| compound | space group | case | functional | remark | result | observed |
|---|---|---|---|---|---|---|
| Mn$_{3}$SbTe$_{2}$ | Cm | wavelength: 633, thickness: 10 | r2SCAN, from the optical spectrum | - | plasma energy of the free electrons 1.70 eV | - |
| SrZn(SO$_{4}$)$_{2}$ | R$\bar{3}$ | - | HSE06 | - | electronic permittivity 2.75; refractive index 1.66; birefringence 0.019; reflectance below the gap 0.061; electronic polarisability 12.4 Å³ per formula unit | - |
| CdSnP$_{2}$(101) grown on AgInS$_{2}$(101), lattice match 2 | - | - | r2SCAN+rVV10 with HSE06 band edges | this method missed its lab check | valence offset (film less substrate) 0.49 eV; conduction offset (film less substrate) 0.24 eV | - |
| NbMnCo$_{3}$Si(11$\bar{2}$3) surface | R3m | - | r2SCAN | - | surface energy 2.49 J/m2 | - |
| Sr$_{7}$Hf(BO$_{3}$)$_{6}$ | R$\bar{3}$ | substitutional Li on the Sr site, Wyckoff site 18f, x = 0.04, y = 0.46, z = 0.32, optimal growth conditions for forming this defect | r2SCAN with HSE06 band edges | further charges may be stable | formation energy with Fermi level at valence band top (charge -1) 3.35 eV | - |
| Sc6IrSb2 | P-62m | - | r2SCAN | - | plasma frequency 1.92 eV; rms Fermi velocity 2.46 ×10⁵ m/s; resistivity times mean free path 34.4 ×10⁻¹⁶ Ω m²; lowest plasma frequency 1.39 eV; highest plasma frequency 2.69 eV; resistivity times mean free path along best axis 17.9 ×10⁻¹⁶ Ω m² | - |
| CuAgBiF$_{8}$ | Cm | - | PBEsol | - | density of states within about 0.4 eV of the Fermi level 0.370 states/eV per atom; spin polarisation near the Fermi level -11.01 %; largest spin moment on one atom 0.656 μB | - |
| CaLa$_{2}$Mg$_{9}$ | R$\bar{3}$m | - | r2SCAN | - | volume 27.6 Å³/atom | - |
| YGe$_{3}$ | Cmcm | - | rev-vdW-DF2 | - | lowest optical phonon at the zone centre (negative if imaginary) 55.82 cm⁻¹ | - |
| ZrTaTi2V2Ru2 | P-4m2 | - | r2SCAN | - | density of states within about 0.4 eV of the Fermi level 0.737 states/eV per atom; largest spin moment on one atom 2.023 μB | - |
| Ca6Cu2Ag | Immm | - | r2SCAN | - | computed band gap 0.00 eV | - |
| CdI2-type germanium(II) iodide | P$\bar{3}$m1 | - | r2SCAN0 | - | formation energy -0.30 eV/atom | formation enthalpy -77.83 kJ/mol (powder, 298 K, solution calorimetry) |
| LiZn$_{2}$GaO$_{4}$ | I$\bar{4}$2m | temperature: 300, grain: 20 | Boltzmann equation in r2SCAN | - | mean lattice thermal conductivity at 300 K by the Boltzmann equation in r2SCAN 24.35 W/(m K); lattice thermal conductivity in its worst direction at 300 K by the Boltzmann equation in r2SCAN 22.24 W/(m K); ratio of the best direction's lattice thermal conductivity to the worst's at 300 K by the Boltzmann equation in r2SCAN 1.28; mean width of the phonons, as a share of their frequency, at 300 K by the Boltzmann equation in r2SCAN 1.06 %; share of the lattice thermal conductivity that is tunnelling between modes at 300 K by the Boltzmann equation in r2SCAN 0.69 %; mean lattice thermal conductivity in r2SCAN at 300 K in grains of 20 nm 5.6 W/(m K) | - |
| HfZrO4 | I41md | - | r2SCAN | - | bulk modulus 194 GPa | - |
| Ti$_{2}$AuIn | Pmmm | - | r2SCAN | - | sizes of spin moments (with spin-orbit coupling, Ti) 0.84 μB | - |
| ordered Mg$_{0.75}$Zn$_{0.25}$O | Cm | positive charge carriers (holes) | HSE06 + spin-orbit coupling | - | Seebeck coefficient at 900 K (doping 1e+18 per cm³) 842 μV/K; Seebeck coefficient at 900 K (doping 1e+19 per cm³) 644 μV/K; Seebeck coefficient at 900 K (doping 1e+20 per cm³) 446 μV/K; Seebeck coefficient at 900 K (doping 1e+21 per cm³) 253 μV/K | - |
| Ba$_{2}$Au$_{6}$AlGe | Immm | - | r2SCAN | - | field gradient Vzz (Ba) -0.95 ×10²¹ V/m²; field gradient's asymmetry (Ba) 0.04; quadrupole coupling size (Ba) 5.42 MHz; highest NQR line (Ba) 2.71 MHz; field gradient Vzz (Al) -1.54 ×10²¹ V/m²; field gradient's asymmetry (Al) 0.54 | - |
| InPS3Se | P1 | - | PET-OMAD-S+D3(BJ) (machine-learned potential) | - | bulk modulus 28 GPa | - |
| RbSO₃F | Pnma | - | HSE06 | - | computed band gap 7.35 eV | - |
| NiPd$_{14}$Zn | Amm2 | - | r2SCAN | - | volume 14.7 Å³/atom | - |
| V$_{3}$Zn$_{2}$C | P4$_{1}$32 | - | r2SCAN | - | interband ε2 (3 eV) 14; interband ε2 (5 eV) 12 | - |
| ScNbB$_{4}$ | Immm | dilute Si impurity | r2SCAN | it replaces B | heat of solution at saturation 1.90 eV; change of volume 9.1 Å³ per solute atom | - |
| Mg$_{2}$PdAg | P4/mmm | - | r2SCAN | doubtful | mean Fermi velocity 9.545 10⁵ m/s | - |
| Ba$_{2}$LaZn$_{6}$ | P6/mmm | - | r2SCAN | - | field gradient Vzz (Ba) -1.47 ×10²¹ V/m²; field gradient's asymmetry (Ba) 0.00; quadrupole coupling size (Ba) 8.38 MHz; highest NQR line (Ba) 4.19 MHz; field gradient Vzz (La) -10.7 ×10²¹ V/m²; field gradient's asymmetry (La) 0.00 | - |